Computed values

When Bi2Mn2Ba [I4/mmm] (at 2 GPa) is calculated with PBEsol+DMFT, the largest local d moment surviving at long times in the paramagnet is 4.684 Bohr magnetons and the largest unscreened (instantaneous) d-shell local moment is 4.721 Bohr magnetons.
Experimentally, unstrained BiSeI (SbSI type, Pnma) has a band gap of 1.32 eV. When BiSeI [P21/m] (-1% biaxial strain in the (100) plane) is calculated with HSE06+D3(BJ), the computed E_gap is 1.96 eV.
We ran PET-MAD-S 1.6 (machine-learned potential) on the (100) Ag4Pd5 surface [I4/mmm] (4.2 Å film) and found that its surface energy per unit area is 1.56 J/m2.
We ran r2SCAN with HSE06 band edges on Sc_i in ScBi3O6 [R-3] (in the growth that favours it most) (remark: further charges may be stable) and found that its energy of defect formation with the Fermi level at the gap centre is 2.49 eV.
We ran rVV10 on SnCl3F3Si [C2/m] and found that its computed lowest direct band-gap energy E_dir is 2.803 eV.
We ran r2SCAN+rVV10 on Cu2WTe4 [P-42m] and found that its average Bader charge of Cu is 0.15 e, its average Bader charge of W is 0.88 e and its average Bader charge of Te is -0.29 e.
We ran HSE06 hybrid DFT on PtCaTeO6 [P-31c] and found that its computed smallest direct gap is 4.24 eV, its bandgap calculated with spin–orbit coupling (SOC) is 4.11 eV and its computed minimum direct band gap with spin-orbit coupling is 4.13 eV.
We ran r2SCAN meta-GGA on Cu5FeZr6 [Immm] and found that its density of states N(E) averaged over approximately E_F ± 0.4 eV is 0.891 states/eV per atom.
We ran r2SCAN+rVV10 with HSE06 band edges on Sb_Ge in CdCu2GeTeSe3 [Cm] and found that its zero-phonon line (ZPL) for hole capture at q = 0 is 0.58 eV, its Franck–Condon relaxation energy on hole trapping by the 0 charge state is 0.17 eV, its average phonon energy for hole capture in charge state 0 is 17 meV, its Huang–Rhys factor (lower bound) for hole capture in the 0 charge state is 10.0, its classical hole capture barrier (q = 0) is 0.23 eV and its photoluminescence peak energy for radiative recombination of a valence-band hole with the defect in charge state 0 is 0.40 eV.
We ran HSE06 hybrid DFT on the (010) Cu2USr2S5 surface [C2/m] (3.9 Å film) (remark: doubtful: it includes the strain energy of another functional's geometry) and found that its surface energy per unit area is 0.58 J/m2.
We ran DD-RSH-CAM on V_Se in Cd4SeS3 [R3m] (remark: further charges may be stable) and found that its ε(2+/0) − E_v is 1.26 eV and its E_c − ε(2+/0) is 0.97 eV.
When Al2CaSe4 [Cccm] is calculated with r2SCAN+rVV10, the formation enthalpy is -1.40 eV atom⁻¹.
When Li2WS4 [I-42m] is calculated with r2SCAN+D4, the net magnetization is 0.00 μB per atom.
When Pd4CoFe3 [C2/m] is calculated with r2SCAN meta-GGA, the partial DOS of Fe 3d states at E_F per eV and Fe atom is 0.47, the partial DOS of Co 3d states at E_F per eV and Co atom is 0.56 and the partial DOS of Pd 4d states at E_F per eV and Pd atom is 0.13.
When PuLi3S4 [P2/c] is calculated with r2SCAN meta-GGA, the m_e* (DOS) is 6.4 m_e, the effective density of states at the conduction band edge at 300 K is 4.1e+20 cm⁻³, the ΔE to next CB (same spin) is 0.00 eV, the m_h is 1.5 m_e, the valence band DOS mass is 3.4 m_e and the valence band effective density of states N_v at 300 K is 1.6e+20 cm⁻³.
Experimentally, Nb2O5 (amorphous) has a static permittivity of 40. When zeta-Nb2O5 is calculated with r2SCAN meta-GGA, the orientationally averaged clamped-ion permittivity is 5.60, the isotropic average of the static dielectric tensor is 34.4, the mean polar phonon frequency is 89 meV and the mean phonon energy is 48 meV.
When La4GeTe3 [Cmmm] is calculated with r2SCAN meta-GGA, the net magnetization is 0.00 μB per atom.
As measured, undoped TiCaO3 (Pnma) has a band gap of 3.4 eV (single crystal). We ran HLE16 on Ta_Ti in orthorhombic TiCaO3 (25% Ta) (remark: doubtful) and found that its computed widest gap in the density of states around E_F is 2.255 eV.
When V_N in Ca4SiN4 [P21/c] (site 4e at 0.4 0.53 0.6, in the growth that favours it most) is calculated with r2SCAN with HSE06 band edges (remark: further charges may be stable), the energy of defect formation with the Fermi level at the gap centre is 0.26 eV.
When MgCd7Te8 [F-43m] is calculated with r2SCAN+rVV10, the averaged Mg self-IFC is 80 N/m, the averaged Cd self-IFC is 77 N/m and the averaged Te self-IFC is 104 N/m.
We ran r2SCAN meta-GGA on SnAg [P63/mmc] and found that its DOS(E_F) (with SOC) is 0.36 per eV per atom.
We ran PET-MAD-S 1.6 (machine-learned potential) on the (010) ZnCu2SiS3Se surface [Cm] (14.8 Å film) and found that its surface energy per unit area is 0.59 J/m2.
When the (010) surface of W4Mo4Cr [Fmmm] (18.7 Å film) is calculated with HSE06 hybrid DFT, the density of states N(E) averaged over approximately E_F ± 0.2 eV is 0.438 states/eV per atom.
We ran r2SCAN meta-GGA on KP3O8 [P-3] and found that its K 3p PDOS per atom integrated over occupied states is 6.0, its band center ε_3p − E_VBM of occupied K states is -10.41 eV, its P 3p PDOS per atom integrated over occupied states is 1.1, its band center ε_3p − E_VBM of occupied P states is -6.79 eV, its O 2p PDOS per atom integrated over occupied states is 4.9 and its band center ε_2p − E_VBM of occupied O states is -3.04 eV.
Experimentally, VBaSi2O7 (suzukiite) has a density of 4 g/cm³. We ran r2SCAN+U on suzukiite (VBaSi2O7) and found that its shear elastic modulus is 55.0 GPa, its Young's modulus E is 140 GPa, its Poisson's coefficient ν is 0.27, its density is 4.07 g/cc, its incompressibility K is 94.1 GPa and its A_U is 1.2.
We ran r2SCAN + SOC on hole-type charge carriers in chalcopyrite GaCuSe2 (remark: The undoped crystal's own electrons and holes change the coefficient by 10 μV/K or more up to 10¹⁸ per cm³ at 600 K and up to 10¹⁹ at 900 K, and the second set's often at heavier doping and lower temperature too. Those values, of which some even have their sign reversed, hang on the gap, and on giving electrons and holes the same relaxation time. r2SCAN usually makes a gap too narrow. HSE06 gives these bands a gap of 1.30 eV) and found that its S at carrier concentration 1e+18 cm⁻³ and T = 900 K is -88 uV/K, its S at carrier concentration 1e+19 cm⁻³ and T = 900 K is 461 uV/K, its S at carrier concentration 1e+20 cm⁻³ and T = 900 K is 326 uV/K and its S at carrier concentration 1e+21 cm⁻³ and T = 900 K is 160 uV/K.
When the (100) AlNaTe2 surface [I4/mcm] is calculated with r2SCAN meta-GGA, the surface energy per unit area is 0.15 J/m2.
We ran MACE-MPA-0 (machine-learned potential) on TiPbAs2O8 [C2/m] and found that its polycrystalline shear modulus in the Voigt-Reuss-Hill approximation is 35.78 GPa, its VRH Young's modulus is 87.39 GPa, its Hill-averaged Poisson ratio is 0.221, its isotropic aggregate V_P is 4.477 km/s, its polycrystalline transverse sound velocity is 2.679 km/s and its Debye temperature from elastic wave velocities is 359.5 K.
We ran HSE06 + SOC on GaCdAsS [R3m] and found that its intrinsic σ/τ along the a axis at 900 K is 0.0012 ×10¹⁸ per Ω m s and its intrinsic c-axis conductivity per unit relaxation time (σ_c/τ) at T = 900 K is 0.00073 ×10¹⁸ per Ω m s.
When BiLa3K4O8 [R-3m] is calculated with r2SCAN meta-GGA, the K 3p PDOS per atom integrated over occupied states is 5.9, the band center ε_3p − E_VBM of occupied K states is -12.96 eV, the La 5d PDOS per atom integrated over occupied states is 1.2, the band center ε_5d − E_VBM of occupied La states is -2.10 eV, the La 4f PDOS per atom integrated over occupied states is 0.2 and the band center ε_4f − E_VBM of occupied La states is -1.25 eV.
We ran r2SCAN meta-GGA on Pd5CuHg3 [C2/m] and found that its atomic volume is 16.3 Å^3/atom.
We ran r2SCAN meta-GGA on the (0001) Sc4Ba3O9 surface [R-3m] (Sc termination above 3 O) and found that its offset of the empty surface band minimum below the bulk CBM is 2.45 eV and its directionally averaged tensile surface stress is -2.7 N/m.